compound; space group; case; theory; remark; result; experiment
ScNi5; P6/mmm; -; r2SCAN; -; "phonon entropy at 50 K 12.0 J/(mol K); phonon entropy at 100 K 50.4 J/(mol K); phonon entropy at 200 K 123.6 J/(mol K); phonon entropy at 298 K 176.4 J/(mol K); phonon entropy at 600 K 276.0 J/(mol K); phonon entropy at 1000 K 351.6 J/(mol K)"; -
co-substituted Au5Zn8 (Cu on 1/10 Au sites, Ga on 2/16 Zn sites); -; -; r2SCAN; -; "(V_compound − V_elements)/V_elements -1.97 %; formation enthalpy ΔH_f -0.1588 eV/atom; formation energy relative to competing phases 0.0389 eV/atom"; -
Ni2Si; Pnma; -; r2SCAN; -; "V(300 K) 10.78 A^3/atom; density at room temperature 7.47 g/cm^3; B_static 210 GPa; bulk modulus B at 0 K 205 GPa; bulk modulus B at room temperature 199 GPa; C_p(300 K) 68.4 J/(mol K)"; volume = 10.87 Å³/atom (diffraction), density = 7.4 g/cm³ (300 K), bulk modulus = 147 GPa (Pbnm, third-order Birch-Murnaghan fit to 75 GPa, X-ray diffraction), heat capacity = 16.8 cal/(mol K) (293 K)
BaTm2ZnO5; Pnma, orthorhombic; -; r2SCAN; -; "phonon entropy at 50 K 17.1 J/(mol K); phonon entropy at 100 K 62.1 J/(mol K); phonon entropy at 200 K 149.4 J/(mol K); phonon entropy at 298 K 218.7 J/(mol K); phonon entropy at 600 K 360.9 J/(mol K); phonon entropy at 1000 K 472.5 J/(mol K)"; -
Cu2MgSnSe4; P-42m; -; r2SCAN; -; "isochoric molar heat capacity at 50 K 72.8 J/(mol K); isochoric molar heat capacity at 100 K 135.2 J/(mol K); isochoric molar heat capacity at 200 K 177.6 J/(mol K); isochoric molar heat capacity at 298 K 188.8 J/(mol K); isochoric molar heat capacity at 600 K 196.8 J/(mol K); isochoric molar heat capacity at 1000 K 198.4 J/(mol K)"; -
Ti4Ta2C5; C2/m, monoclinic; -; PBEsol+DMFT; -; electronic heat capacity coefficient 9.03 mJ/(mol K²); -
Rh6Sn4B; P63/mmc, hexagonal; -; r2SCAN; -; "E_hull 0.0 meV/atom; cohesive energy of the solid 5.22 eV/atom; D(E_F) 0.22 per eV per atom; band value of the electronic specific heat coefficient 5.6 mJ/(mol K²); theoretical density 9.76 g/cm^3; SOC-corrected formation energy -0.501 eV/atom"; -
V2CrCo; P4/mmm, tetragonal; -; r2SCAN; -; "E_hull 48 meV/atom; cohesive energy of the solid 4.46 eV/atom; D(E_F) 0.84 per eV per atom; band value of the electronic specific heat coefficient 7.88 mJ/(mol K²); theoretical density 7.30 g/cm^3"; -
C15 HoPt2; -; -; r2SCAN; 4f levels left out; "E_hull 61 meV/atom; D(E_F) 0.49 per eV per atom; band value of the electronic specific heat coefficient 3.45 mJ/(mol K²); theoretical density 16.71 g/cm^3; SOC-corrected formation energy -1.182 eV/atom"; -
TiPdZn; P-62m, hexagonal; -; r2SCAN; -; "E_hull 36 meV/atom; cohesive energy of the solid 3.91 eV/atom; D(E_F) 0.61 per eV per atom; band value of the electronic specific heat coefficient 4.35 mJ/(mol K²); theoretical density 8.15 g/cm^3"; -
a-(SiO₂)₀.₈₅₁(ZrO₂)₀.₁₂₃(La₂O₃)₀.₀₂₆; -; -; r²SCAN+rVV10; a learned potential made the glass; "S_vib(300 K) 1.85 k_B per atom; ZPVE 97.9 meV/atom"; -
Ni5In3Sn2; Cmcm, orthorhombic; -; r2SCAN; -; "E_hull 39 meV/atom; cohesive energy of the solid 3.90 eV/atom; D(E_F) 0.40 per eV per atom; band value of the electronic specific heat coefficient 9.4 mJ/(mol K²); theoretical density 9.13 g/cm^3; SOC-corrected formation energy -0.201 eV/atom"; -
HfNbPtS6; P3m1, trigonal; on the lattice of HfTiPtS6; PBEsol+DMFT; -; electronic heat capacity coefficient 7.668 mJ/(mol K²); -
ErFe4Ge2; P42/mnm; -; r2SCAN; -; "E_hull 63 meV/atom; D(E_F) 0.49 per eV per atom; band value of the electronic specific heat coefficient 8.12 mJ/(mol K²); theoretical density 8.49 g/cm^3; μ_net without 4f moments 9.83 μB per formula unit"; -
Mn2Hg5; P4/mbm, tetragonal; -; r2SCAN; -; "cohesive energy of the solid 1.23 eV/atom; D(E_F) 0.37 per eV per atom; band value of the electronic specific heat coefficient 6.09 mJ/(mol K²); theoretical density 12.61 g/cm^3; SOC-corrected formation energy -0.019 eV/atom"; density = 13 g/cm³ (Mn2Hg5 type, X-ray density from lattice parameters), formation enthalpy = -9.19 kJ/mol, or -0.0136 eV/atom
zincblende SiGe; F-43m, cubic; at 1.5 GPa; PET-OMAD-S (machine-learned potential); -; "mean linear thermal expansivity at room temperature 3.146 ppm/°C; Grüneisen γ(300 K) 0.460; C_p at room temperature 43.04 J/(mol K); 298.15 K entropy 51.78 J/(mol K)"; -
Sr2PtInO6; P21/c, monoclinic; -; r2SCAN; -; "phonon entropy at 50 K 18 J/(mol K); phonon entropy at 100 K 67 J/(mol K); phonon entropy at 200 K 162 J/(mol K); phonon entropy at 298 K 238 J/(mol K); phonon entropy at 600 K 394 J/(mol K); phonon entropy at 1000 K 518 J/(mol K)"; -
Pd(SO4)2; C2/m, monoclinic; -; r²SCAN+rVV10; -; "phonon entropy at 50 K 21 J/(mol K); phonon entropy at 100 K 54 J/(mol K); phonon entropy at 200 K 122 J/(mol K); phonon entropy at 298 K 183 J/(mol K); phonon entropy at 600 K 327 J/(mol K); phonon entropy at 1000 K 452 J/(mol K)"; -
tin monoarsenide (SnAs); P63/mmc, hexagonal; -; r2SCAN; -; 298.15 K entropy 85.68 J/(mol K); -
NiAl6; Cmcm, orthorhombic; -; r2SCAN; -; "E_hull 84 meV/atom; cohesive energy of the solid 3.89 eV/atom; D(E_F) 0.40 per eV per atom; band value of the electronic specific heat coefficient 6.58 mJ/(mol K²); theoretical density 3.49 g/cm^3"; -
CuPt3Co4O8; R-3m, rhombohedral; -; PBEsol+DMFT; -; electronic heat capacity coefficient 3.98 mJ/(mol K²); -
MgZn2WO6; R3; -; r2SCAN; -; "isochoric molar heat capacity at 50 K 32 J/(mol K); isochoric molar heat capacity at 100 K 80 J/(mol K); isochoric molar heat capacity at 200 K 152 J/(mol K); isochoric molar heat capacity at 298 K 191 J/(mol K); isochoric molar heat capacity at 600 K 231 J/(mol K); isochoric molar heat capacity at 1000 K 242 J/(mol K)"; -
LiSr2NH2; Pnma; -; r2SCAN; -; "isochoric molar heat capacity at 50 K 23.4 J/(mol K); isochoric molar heat capacity at 100 K 50.4 J/(mol K); isochoric molar heat capacity at 200 K 86.4 J/(mol K); isochoric molar heat capacity at 298 K 108.6 J/(mol K); isochoric molar heat capacity at 600 K 135.6 J/(mol K); isochoric molar heat capacity at 1000 K 144.0 J/(mol K)"; -
L21 Fe2TaAl; -; -; r2SCAN; -; "phonon entropy at 50 K 3.2 J/(mol K); phonon entropy at 100 K 18.8 J/(mol K); phonon entropy at 200 K 58.8 J/(mol K); phonon entropy at 298 K 91.2 J/(mol K); phonon entropy at 600 K 156.0 J/(mol K); phonon entropy at 1000 K 206.0 J/(mol K)"; -